Calculations on Np (P4/nmm) with GGA-PBEsol yield a crystal density of 22.26 g/cm^3, an average nearest-neighbor distance ⟨dNN⟩ of 2.525 angstrom, a cell parameter a of 4.558 angstrom, a c-axis length of 3.405 angstrom and a shortest interatomic distance involving Np of 2.525 angstrom. As measured, it has a density of 19.36 g/cm³ (β, tetragonal, phase stable 553-850 K) and a = 4.9, c = 3.39 Å (β (Ad), form stable at 278-540 C).
Calculations on K₃TlSc₂O₆ (C2/m, monoclinic) with r²SCAN yield an E_hull of 30 meV per atom, an E_coh of 4.86 eV atom⁻¹, a crystal density of 4.90 g/cm^3 and a formation enthalpy with spin-orbit coupling of -2.374 eV atom⁻¹.
Calculations on CuAu₈Zn₂ (C2/m, monoclinic) with r²SCAN (remark: metallic, and in good metals electrons carry most of the heat) yield a K/μ of 6.88, a longitudinal elastic wave velocity (vl) of 3.25 km s⁻¹, a vt of 1.13 km s⁻¹, a Debye velocity of 1.29 km s⁻¹, a TD of 151 K and a minimum phonon thermal conductivity of 0.47 W/m-K.
Calculations on Mo₆Al₇ (R3̄m, rhombohedral) with EAM (force field) (remark: doubtful: it relaxed to a cell whose proportions differ from the given one's by over 8%) yield a mean atomic volume of 16 Å³ per atom.
Calculations on FeTa₂TeS₅ (Cm, monoclinic) with optB88-vdW yield a net magnetic moment μ of 0.2 Bohr magnetons per atom.
With r²SCAN+rVV10, we obtain for Sr₂RhBiN (P4/mmm, tetragonal) a mean atomic volume of 24 Å³ per atom.
Calculations on La_Cd in wurtzite cadmium selenide (P6₃mc, hexagonal) with HSE (remark: further charges may be stable) yield a (+/0) defect level above the top of the valence band of 1.57 eV and a (+/0) defect level below the bottom of the conduction band of 0.02 eV.
Calculations on α-tantalum with r²SCAN yield a frequency of the highest phonon mode of 168 cm^-1, a ⟨ωph⟩ of 114 cm^-1, a Debye temperature ΘD based on the mean phonon frequency ⟨ω⟩ of 219 K, a largest phonon DOS gap of 0 cm^-1, a vibrational zero-point energy of 21.3 meV per atom and a heat capacity per unit mass at constant volume and 298 K of 0.134 kJ/(kg K). Experimentally, it has a Debye temperature of 240 K (compiled low-temperature limit).
With r²SCAN+rVV10, we obtain for La₃CoBi (Pnma, orthorhombic) a mean Bader effective charge QB of La of 1.10 e, a mean Bader effective charge QB of Co of -1.66 e and a mean Bader effective charge QB of Bi of -1.63 e.
With AM05, we obtain for L21 Ni₂MnGa a net magnetic moment μ of 1.0 Bohr magnetons per atom. Experimentally, it has a saturation moment per atom of 1.05 μB.
Calculations on Al₂GeO₄(OH)₂ (C2/c, monoclinic) with r²SCAN yield an electronic dielectric constant of 2.95, an ionic dielectric constant of 4.68, a refraction index of 1.72, a birefringence Δn of 0.031, a reflectance in the transparent region below the gap of 0.070 and an optical polarizability of 9.22 Å³ per formula unit.
Calculations on Sr₂GaBiAs (P2₁/m, monoclinic) with r²SCAN+rVV10 yield an interband imaginary permittivity ε″ at 0.5 eV of 7.2, an interband imaginary permittivity ε″ at 0.75 eV of 3.4, an interband imaginary permittivity ε″ at 1 eV of 4.6, an interband imaginary permittivity ε″ at 1.25 eV of 6.0, an interband imaginary permittivity ε″ at 1.5 eV of 9.8 and an interband imaginary permittivity ε″ at 2 eV of 6.2.
With HSE, we obtain for MoRuNiAl (F4̄3m, cubic) (remark: doubtful) a lowest ω_opt(Γ) (< 0 if imaginary) of 142.8 cm^-1.
With r²SCAN, we obtain for LaY4Se5 (C2/m) a compression modulus of 81 GPa.
With GGA-PBEsol, we obtain for In_Ir in Mn₂IrRhCo₂Al₂ (P4̄m2, tetragonal) (1 in 4) a mean density of states in a window of roughly ±0.4 eV centred on EF of 0.567 states/eV per atom, a near-EF spin polarization of 60.50 %, a net spin magnetization integrated over the cell of 32.27 μB and a largest on-site spin moment of 3.007 μB.
With r²SCAN+rVV10, we obtain for AgGaTe₂(103) covered by AgInSe₂(103), fit 3 a work of separation of 1.12 J/m2, a min. cross-interface atomic distance of 2.43 angstrom and a potential energy step across the interfacial dipole layer of -0.13 eV.
Calculations on a MgF₂(101)/AlTaO₄(001) heterostructure with r²SCAN+rVV10 with HSE06 band edges yield a valence band offset ΔEv (positive if lower in AlTaO₄) of -2.50 eV and a conduction band offset ΔEc (positive if lower in AlTaO₄) of 2.15 eV.
Calculations on CuF2·2H2O (C2/m) with r²SCAN+U+rVV10 yield an E_hull of 0.0 meV per atom and a crystal density of 3.17 g/cm^3. Experimentally, it has a density of 2.958 g/cm³ (298 K, calculated from lattice constants).
With r²SCAN, we obtain for ScZr₄N (C2/c, monoclinic) (no spin) a crystal density of 5.76 g/cm^3, an E_coh of 5.92 eV atom⁻¹ and a density of states at the Fermi level of 0.953 per eV per atom.
With r²SCAN, we obtain for LaCoGeSi (P2₁/m, monoclinic) a cobalt site moment of 0.80 μB.
With GGA-PBEsol, we obtain for Zr₈NiPtAl₂ (P422, tetragonal) a mean atomic volume of 20 Å³ per atom.
Calculations on Hf2ZrCo4Si4 (Immm) with r²SCAN (remark: metallic, and in good metals electrons carry most of the heat) yield a K/μ of 1.50, a longitudinal elastic wave velocity (vl) of 6.37 km s⁻¹, a vt of 3.78 km s⁻¹, a Debye velocity of 4.18 km s⁻¹, a TD of 519 K and a minimum phonon thermal conductivity of 1.3 W/m-K.
With r²SCAN, we obtain for VCrAl (P3m1, trigonal) a mean interband ε″ (800–2500 nm) of 35.
Calculations on Hf₃B₂N (P3̄m1, trigonal) (+2.4% uniaxial strain along [0001]) with rev-vdW-DF2 yield a mean density of states in a window of roughly ±0.2 eV centred on EF of 0.349 states/eV per atom.